Simulation summary

Calculations on CaMg4Ga2 (space group Cmmm, orthorhombic) with r2SCAN meta-GGA yield an interband ε2 (0.5 eV) of 36, an interband ε2 (0.75 eV) of 43, an interband ε2 (1 eV) of 34, an interband ε2 (1.25 eV) of 22, an interband ε2 (1.5 eV) of 25 and an interband ε2 (2 eV) of 20.
With N12-SX, we obtain for ordered Mg0.5Hg0.5SiAs2 (space group Fmm2, orthorhombic) (remark: doubtful: it includes the strain energy of another functional's geometry) an energy relative to the I-4 order of 91.02 meV/atom.
With r2SCAN meta-GGA, we obtain for Ag3GaAl4 (space group Pmn21, orthorhombic) a unscreened plasma energy of free electrons of 5.18 eV, a least unscreened plasma energy over polarisations of 4.76 eV, a lowest plasmon of 12.68 eV, a plasmonic quality −ε1/ε2 at 633 nm of 0.87, a sunlight absorbed by an opaque piece of 21 % and a daylight through a 10 nm film of 13 %.
Calculations on Ca2SbAt (space group R-3m, rhombohedral) with r2SCAN+rVV10 yield an energy above hull of 6 meV/atom, a density of 4.83 g/cm³ and a formation energy with spin-orbit coupling of -1.324 eV/atom.
Calculations on the Hf4C2AsS (11-20) surface (space group P-6m2, hexagonal) (d_slab = 8.4 Å) with DFT (PBEsol) yield a work function of 3.73 eV.
Calculations on TiMnCoGe (space group F-43m, cubic) with GAM yield a formation energy of -0.37 eV/atom.
Calculations on Cd3Ga2Te6 (space group C2) with r2SCAN+rVV10 yield a distance to the next valence band of 0.01 eV.
Calculations on La2Fe3ZnSb4 (space group P-4m2, tetragonal) with SOGGA yield a density of states within about 0.2 eV of the Fermi level of 0.882 states/eV per atom, a spin polarisation near the Fermi level of -34.50 % and a largest spin moment on one atom of 2.270 μB.
Calculations on Rb3FeS3 (space group P21/c, monoclinic) (calculated at 300 K) with r2SCAN+rVV10 yield a lattice thermal conductivity within one 100 nm grain (a) of 0.38 W/(m K), a lattice thermal conductivity within one 100 nm grain (b) of 0.33 W/(m K) and a lattice thermal conductivity within one 100 nm grain (c) of 0.37 W/(m K).
Calculations on CuS (space group P63mc) with r2SCAN meta-GGA yield a field gradient Vzz (Cu) of -2.30 ×10²¹ V/m², a field gradient's asymmetry (Cu) of 0.00, a quadrupole coupling size (Cu) of 12.2 MHz, a highest NQR line (Cu) of 6.11 MHz, a field gradient Vzz (S) of -2.93 ×10²¹ V/m² and a field gradient's asymmetry (S) of 0.00. When CuS (Cmcm) is measured, the NQR frequency is 14.88 MHz (for Cu, for ⁶³Cu, at the site with the higher frequency, at 4.2 K, by nuclear quadrupole resonance, on a powder).
With r2SCAN+U, we obtain for NiZrF6 (space group R-3) a mean phonon frequency (Ni) of 237 cm-1, a mean phonon frequency (Zr) of 244 cm-1 and a mean phonon frequency (F) of 290 cm-1.
With r2SCAN meta-GGA, we obtain for RbAu3Al4 (space group P4/mmm, tetragonal) a density of 7.27 g/cm³, an energy above competing phases of 105 meV/atom, a cohesive energy of 3.52 eV/atom and a states at Fermi level of 0.37 per eV per atom.
Calculations on Pm-3n Nb3Pt(110) on F-43m CdTe(110) with r2SCAN+rVV10 yield a shortest distance across of 2.77 Å and an interface dipole of -0.37 eV.
Calculations on Mn2PdCuSb2 (space group R3m, rhombohedral) with r2SCAN meta-GGA yield a magnetic moment of 1.51 μB/atom.
With HSEsol, we obtain for CaReF6 (space group R-3, rhombohedral) ((11-20) in-plane biaxial strain of +2%, no out-of-plane cell relaxation) a magnetic moment of 0.38 μB/atom.
With r2SCAN+rVV10, we obtain for UCl3·6H2O (space group P2/c) a shear modulus of 9.3 GPa, a Young's modulus of 24.8 GPa, a Poisson ratio of 0.34, a density of 3.00 g/cm³, a hydrostatic bulk modulus of 24.9 GPa and a universal anisotropy index of 0.65.
Calculations on the (010) surface of TaB (space group Cmcm) (ending in Ta over B) with r2SCAN meta-GGA yield an outer atoms move out from slab middle (Ta) of -0.01 Å.
With LDA+SOC, we obtain for Zr2V3Al (space group R-3m, rhombohedral) a density of states within about 0.2 eV of the Fermi level of 1.754 states/eV per atom.
Calculations on TiNi3Li2 (space group P4/mmm) with DFT (PBEsol) yield an elastic constant C44 of 53.91 GPa and a Poisson's ratio (Hill average) of 0.309.
With r2SCAN+U, we obtain for NiSiO3 (space group R-3) (temperature: 300, grain: 20) (remark: without scattering by spins) a lattice thermal conductivity in its best direction at 300 K by the Boltzmann equation in r2SCAN+U of 24.30 W/(m K), a mean lattice thermal conductivity with one isotope of each element at 300 K by the Boltzmann equation in r2SCAN+U of 23.87 W/(m K), a lattice thermal conductivity along a at 300 K by the Boltzmann equation in r2SCAN+U of 24.30 W/(m K), a lattice thermal conductivity along b at 300 K by the Boltzmann equation in r2SCAN+U of 24.30 W/(m K) and a lattice thermal conductivity along c at 300 K by the Boltzmann equation in r2SCAN+U of 21.43 W/(m K).
Calculations on Rb2In2PbSn (space group P4mm, tetragonal) with r2SCAN+rVV10 yield a volume of 35.5 Å³/atom.
With r2SCAN+rVV10, we obtain for K2MgU2Se6 (space group C2/m, monoclinic) a field gradient Vzz (K) of -1.51 ×10²¹ V/m², a field gradient's asymmetry (K) of 0.06, a quadrupole coupling size (K) of 2.21 MHz, a highest NQR line (K) of 1.10 MHz, a field gradient Vzz (Mg) of -0.33 ×10²¹ V/m² and a field gradient's asymmetry (Mg) of 0.22.
With DFT-LDA, we obtain for AuBiF4 (space group I41/amd) a calculated smallest direct gap of 1.648 eV.
With r2SCAN meta-GGA, we obtain for La2AgAu4Si3 (space group P-4m2) a states at Fermi level with spin-orbit coupling of 0.47 per eV per atom.